NbMo₂CN₂ in Amm2 / GGA-PBEsol / lowest optical phonon at the zone centre (negative if imaginary) 183.5 cm⁻¹ / electron-phonon coupling constant λ 0.299 / electrons' mean free path at 300 K 10.28 nm
KVO₃ in Pbcm / r2SCANh / volume 15.6 Å³ per atom [measured: volume = 15.87 Å³/atom (diffraction)]
ThNi₂Zn in R3̄m / r²SCAN / colour CIELAB (L*) 82 / colour CIELAB (a*) -2 / colour CIELAB (b*) 6 / colour CIELAB (C*) 6
C₄H₁₈Cl₄MnN₈O₄ in P2₁/c / r2SCAN+rVV10 / mean electron mass 5.50 electron masses
monolayer tungsten diselenide stacked on monolayer bismuth telluroiodide / r2SCAN+rVV10 (remark: unreliable, as it has next to no gap) / binding energy 13.36 meV/Å² / spacing 3.627 Å
Fd-3m C(100) on R-3 La4Ti3O12(10-14) / r2SCAN+rVV10 / shortest distance across 1.28 Å
Sn4GeSe5 in I4 / TASK / computed smallest direct gap 0.363 eV
half-Heusler MgAuSn / r²SCAN / reflectance (450 nm) 39 % / reflectance (550 nm) 17 % / reflectance (633 nm) 62 % / reflectance (650 nm) 68 %
GeSi₇ in P4̄3m, (110) facet, outermost layer 4 Si, subsurface GeSi₃ and, on the other side, outermost layer GeSi₃, subsurface 4 Si / r²SCAN / mean surface energy 1.67 J/m² / mean tensile surface stress averaged over directions 0.1 N/m
Ba₂Zn₃Ga₄Sn in P4̄m2, neutral gallium vacancy defect (site 1 of 3), 30-atom cell / HSE06 / density of states within about 0.4 eV of the Fermi level 0.303 states/eV per atom
RbAcHgO₃ in P2₁/m / r²SCAN / distance to the next valence band 0.00 eV
BiSn₄PTe₄ in I4, temperature: 300 / PET-OMat, anharmonic (SCPH), static frequency at 300 K, on a structure that the potential relaxed and DFT didn't / static frequency of the lowest optical mode at Γ at 300 K by SCPH in a learned potential 39 cm⁻¹
MgCr₂O₄ in Fd3̄m, (100) facet / r²SCAN / surface energy 1.61 J/m²
La₃Pd₄Ga₂ in C2/m / r²SCAN / electrons per atom (filled shells, Ga 4s) 1.2 / band centre from the Fermi level (filled shells, Ga 4s) -6.42 eV / electrons per atom (filled shells, Ga 4p) 2.0 / band centre from the Fermi level (filled shells, Ga 4p) -2.36 eV
Y₃MnO₆ in Cmc2₁, at 300 K / r2SCAN+U / lattice thermal conductivity (a) 3.3 W/(m K) / lattice thermal conductivity (b) 2.9 W/(m K) / lattice thermal conductivity (c) 3.7 W/(m K)
LaInGa in P3m1 / r²SCAN / absorption of a small sphere in water (400 to 700 nm) 14 μm²/μm³ / absorption of a small sphere in water (700 to 1350 nm) 6.0 μm²/μm³
Y₃PO₃ in C2/m, n-type conduction / r2SCAN+SOC / Seebeck coefficient at 300 K (doping 1e+18 per cm³) -642 μV/K / Seebeck coefficient at 300 K (doping 1e+19 per cm³) -445 μV/K / Seebeck coefficient at 300 K (doping 1e+20 per cm³) -254 μV/K / Seebeck coefficient at 300 K (doping 1e+21 per cm³) -107 μV/K
CsTiO₆Br in P312 / TASK (remark: doubtful) / hole mass (harmonic mean over directions) 3.449 m_e
KNdPdO₃ in C2/m, at 300 K / r²SCAN / lattice thermal conductivity (a) 5.7 W/(m K) / lattice thermal conductivity (b) 5.5 W/(m K) / lattice thermal conductivity (c) 1.7 W/(m K)
ScIn₂N₃ in P3̄m1 / GGA-PBEsol / lowest optical phonon at the zone centre (negative if imaginary) 107.2 cm⁻¹
Fe₉Ti₃O₁₆ in Pnnm / r2SCAN+U / net moment 0.07 μB per atom
MnSb2H4F16 in P-1 / r2SCAN+U+rVV10 shifted to the HSE06 gap / refractive index at long wavelengths 1.44 / electronic permittivity 2.08 / refractive index at 589 nm 1.45 / birefringence at long wavelengths 0.031 / birefringence at 589 nm 0.032 / Abbe number 74
Mg₂InPN₄ in Pmn2₁ / HSE06 / computed band gap 3.22 eV
molybdenum monocarbide (101̄0) (P6̄m2)/titanium carbide (100) (Fm3̄m), fit 2 / r2SCAN+rVV10 / work of separation 3.03 J/m² / shortest distance across 1.48 Å / contact potential 0.755 eV
BaB₂Se₄ in Cccm, selenium vacancy defect, site 8k at 0.25 0.25 0.14, in the growth that favours it most / r2SCAN+rVV10 with HSE06 band edges (remark: further charges may be stable) / formation energy with Fermi level at valence band top (charge +2) 1.09 eV / formation energy with Fermi level at valence band top (charge +1) 2.11 eV / formation energy with Fermi level at valence band top (charge 0) 3.08 eV
Hf₄CP₂N in P3̄m1 / r²SCAN / nearest neighbours (Hf–N) 2.31 Å / nearest neighbours (Hf–C) 2.32 Å / nearest neighbours (Hf–P) 2.61 Å
tungsten carbide (101̄0) (P6̄m2)/InGaP₂ (001) (P4̄m2) [zincblende (100)] / r2SCAN+rVV10 (remark: this method failed a lab check: work of separation) / work of separation 1.93 J/m²
AgZn₂ in Cmcm / r²SCAN / wavelength (dip in reflectance) 600 nm / reflectance (dip in reflectance) 56 %
Sc6HfS8 in Fm-3m / r²SCAN / interband ε2 (0.5 eV) 39 / interband ε2 (0.75 eV) 14 / interband ε2 (1 eV) 5.0 / interband ε2 (1.25 eV) 3.1 / interband ε2 (1.5 eV) 3.6 / interband ε2 (2 eV) 1.9
filled skutterudite ThOs₄P₁₂ / r²SCAN / energy above hull 0.0 meV/atom / cohesive energy 5.38 eV/atom / density 8.52 g/cm³ / formation energy with spin-orbit coupling -0.720 eV/atom
VCoIr₆ in P4/mmm / r²SCAN / sizes of spin moments (with spin-orbit coupling, Co) 2.10 μB
Zr₅Si₃/InGaP₂ (001) interface / r²SCAN / interface energy -0.47 J/m²